Calculated properties

CoPa2ZrS5 (Cmc2_1, No. 36) by r2SCAN -> worst-axis ρ0λ 354 ×10⁻¹⁶ Ω m²
In2(O2)F6 (Fmmm, No. 69) by r2SCAN+rVV10 (remark: elastically unstable) -> elastic modulus c11 130 GPa, elastic modulus c12 14.1 GPa, elastic modulus c13 1.6 GPa, elastic modulus c22 207 GPa, elastic modulus c23 6.4 GPa, elastic modulus c33 6.7 GPa
BOS (P1), holes by r2SCAN + SOC (remark: The undoped crystal's own electrons and holes change the coefficient by 10 μV/K or more up to 10¹⁸ per cm³ at 900 K, and the second set's often at heavier doping and lower temperature too. Those values hang on the gap, and on giving electrons and holes the same relaxation time. r2SCAN usually makes a gap too narrow. HSE06 gives these bands a gap of 2.17 eV) -> thermopower at 300 K for a doping level of 1e+18 cm⁻³ 491 μV K⁻¹, thermopower at 300 K for a doping level of 1e+19 cm⁻³ 295 μV K⁻¹, thermopower at 300 K for a doping level of 1e+20 cm⁻³ 123 μV K⁻¹, thermopower at 300 K for a doping level of 1e+21 cm⁻³ 37 μV K⁻¹
MgCrF5 (Immm, No. 71) by r2SCAN+U -> ΔHf -3.30 eV per atom
Sc10Sb3As3 (P-62m, No. 189) by r2SCAN -> density of states at the Fermi level with spin-orbit coupling 0.60 per eV per atom
TlBe2VF8 (R-3, No. 148) by HSE06 -> magnitude of the largest V magnetic moment within atomic spheres 1.56 μB
β-distrontium silicate (P2_1/c, No. 14), oxygen self-interstitial by r2SCAN with HSE06 band edges (remark: further charges may be stable) -> emission FWHM at 300 K for electron capture in charge state -1 0.97 eV
Cu (interstitial) at the boundary between the Si0.5Ge0.5 layer and the underlying Si(001), at a coverage of 1.69 × 10¹⁴ atoms cm⁻² by HSE06 (remark: another sort of site lies lower; the alloy is an ordered stand-in) -> energy change on moving the impurity from bulk silicon to the interface -0.01 eV, interfacial segregation energy relative to bulk Si0.5Ge0.5 -0.21 eV, impurity energy in bulk Si0.5Ge0.5 relative to bulk silicon 0.20 eV
Ba2Mn2OSe2F2 (I4/mmm) by r2SCAN and HSE06 -> electronic part of the relative permittivity (εel) 4.59, ε_ionic 13.5, optical refractive index 2.14, optical anisotropy Δn 0.204, electronic zero-frequency reflectivity R(0) 0.132, electronic polarizability 23.3 Å³ per formula unit
Rb4MgPu3O12 (Im-3m) by r2SCAN shifted to the HSE06 gap -> 589 nm absorption coefficient due to k-conserving transitions 0.00 per μm, photovoltaic efficiency limit of a 0.5 μm film from direct optical transitions 14.6 %
HfZrTa2NbC5 (Imm2, No. 44), +3% biaxial strain in (001), no Poisson relaxation by PBEsol -> density of electronic states g(E) within roughly 0.2 eV on either side of the Fermi level 0.325 states/eV per atom, ΔE vs. the undeformed cell 43.64 meV per atom, half-trace of the in-plane stress tensor (compression negative) 18.96 GPa
chalcopyrite zinc tin diarsenide by vdW-DF2 -> average volume per atom 28.9 Å³/atom [experiment: volume 25.04 Å³/atom (diffraction)]
Ta2Zn3Ge (P6_3/mmc, No. 194) by r2SCAN -> electric field gradient (EFG) Vzz at tantalum nuclei 2.33 ×10²¹ V/m², Ta quadrupolar asymmetry parameter ηQ 0.00, magnitude of the Ta quadrupole coupling constant 178 MHz, Ta NQR frequency ν_NQR (highest line) 38.2 MHz, electric field gradient (EFG) Vzz at zinc nuclei -2.90 ×10²¹ V/m², Zn quadrupolar asymmetry parameter ηQ 0.67
NbCoSi (Pnma, No. 62), conduction electrons by r2SCAN + SOC (remark: The undoped crystal's own electrons and holes change the coefficient by 10 μV/K or more up to 10²¹ per cm³ at 300 K, up to 10²¹ at 600 K and up to 10²¹ at 900 K, and the second set's often at heavier doping and lower temperature too. Those values, of which some even have their sign reversed, hang on the overlap, and on giving electrons and holes the same relaxation time) -> thermopower at 900 K for a doping level of 1e+18 cm⁻³ -2 μV K⁻¹, thermopower at 900 K for a doping level of 1e+19 cm⁻³ -2 μV K⁻¹, thermopower at 900 K for a doping level of 1e+20 cm⁻³ -3 μV K⁻¹, thermopower at 900 K for a doping level of 1e+21 cm⁻³ -13 μV K⁻¹
MgCr2HfS6 (R3, No. 146) by r2SCAN -> mean atoms-in-molecules (AIM) basin volume for Mg 5.6 Å^3, mean atoms-in-molecules (AIM) basin volume for Cr 10.0 Å^3, mean atoms-in-molecules (AIM) basin volume for Hf 12.2 Å^3, mean atoms-in-molecules (AIM) basin volume for S 25.2 Å^3
ScRu2Ge (P4/mmm, No. 123) by r2SCAN -> interband part of Im ε(ω) at a photon energy of 0.5 eV 37, interband part of Im ε(ω) at a photon energy of 0.75 eV 9.6, interband part of Im ε(ω) at a photon energy of 1 eV 4.1, interband part of Im ε(ω) at a photon energy of 1.25 eV 5.9, interband part of Im ε(ω) at a photon energy of 1.5 eV 12, interband part of Im ε(ω) at a photon energy of 2 eV 13
Mo2SeTe3 (Cm, No. 8), 2D form, 2-layer by v2-sregTM (remark: doubtful) -> surface ionization potential (IP) 5.28 eV
RuAsP (P2/m, No. 10) by r2SCAN -> root-mean-square displacement of Ru along one axis at 298 K 0.050 Å, root-mean-square displacement of As along one axis at 298 K 0.057 Å, root-mean-square displacement of P along one axis at 298 K 0.061 Å
Li2CdSnS4 (Pmn21) by r2SCAN (remark: signs depend on the cell's orientation) -> piezoelectric strain constant d15 12.6 pC/N, piezoelectric strain constant d24 10.1 pC/N, piezoelectric strain constant d31 2.3 pC/N, piezoelectric strain constant d32 6.3 pC/N, piezoelectric strain constant d33 -7.8 pC/N
Cs2K3NpS6 (C2/m, No. 12), 237Np nuclear gamma resonance (NGR) spectrum by r2SCAN+rVV10 -> neptunium isomer shift referenced to NpAl2 -48 mm/s
Hf5CrRu4 (Pmma, No. 51) by r2SCAN -> Cr spin moment magnitude (with SOC) 2.19 μB
Mg3Ru3Ge2Si (P-62m, No. 189) by r2SCAN -> electric field gradient (EFG) Vzz at silicon nuclei -1.06 ×10²¹ V/m², Si quadrupolar asymmetry parameter ηQ 0.00
SrCaS2 (P4/nmm, No. 129), 300 K by r2SCAN+rVV10 -> lattice thermal conductivity along the a axis 12 W/m-K, κph ∥ b 12 W/m-K, lattice thermal conductivity along the c axis 7.1 W/m-K
W2Rh3Ir3 (Amm2) by r2SCAN -> mean atoms-in-molecules (AIM) basin volume for W 12.5 Å^3, mean atoms-in-molecules (AIM) basin volume for Rh 14.0 Å^3, mean atoms-in-molecules (AIM) basin volume for Ir 15.7 Å^3
SrAg2Se2 (P-3m1, No. 164), (10-11) surface plane by r2SCAN -> surface energy per unit area 0.30 J/m2
strontium lanthanum gallate (I4mm, No. 107), interstitial hydrogen, Δμ at the growth limit of lowest defect ΔHf by r2SCAN with HSE06 band edges -> charge-state +1 formation energy (EF at the VB maximum) -1.63 eV, charge-state -1 formation energy (EF at the VB maximum) 5.09 eV
Ti2Pd3 (C2/m, No. 12) by r2SCAN -> partial DOS of Ti 3d states at EF per eV and Ti atom 1.22, partial DOS of Pd 4d states at EF per eV and Pd atom 0.22
Pb2NiPaS5 (Cmc2_1, No. 36) by HSE06 -> magnitude of the largest Ni magnetic moment within atomic spheres 0.92 μB
(NF3)(CF4) (Cm, No. 8) by BSE on r2SCAN -> N K-edge linear dichroism 17.39 Mb, redshift of the first nitrogen K-edge peak from the conduction band onset by the Bethe-Salpeter equation 9.5 eV
Zr4IrZn3 (Pmmm) by r2SCAN -> modulus of elasticity in shear 41.8 GPa, Young modulus 113 GPa, Poisson ratio (ν) 0.35, density 8.59 g cm⁻³, hydrostatic bulk modulus 130 GPa, universal anisotropy index A^U 2.7
MnVSe3 (P21/m) by HSE06 -> net magnetization 0.00 μB per atom
MgCd2As2 (Ibca, No. 73), temperature: 300 by r2SCAN -> c-axis phonon thermal conductivity κph at T = 300 K (Boltzmann transport equation, r²SCAN meta-GGA) 0.78 W/m-K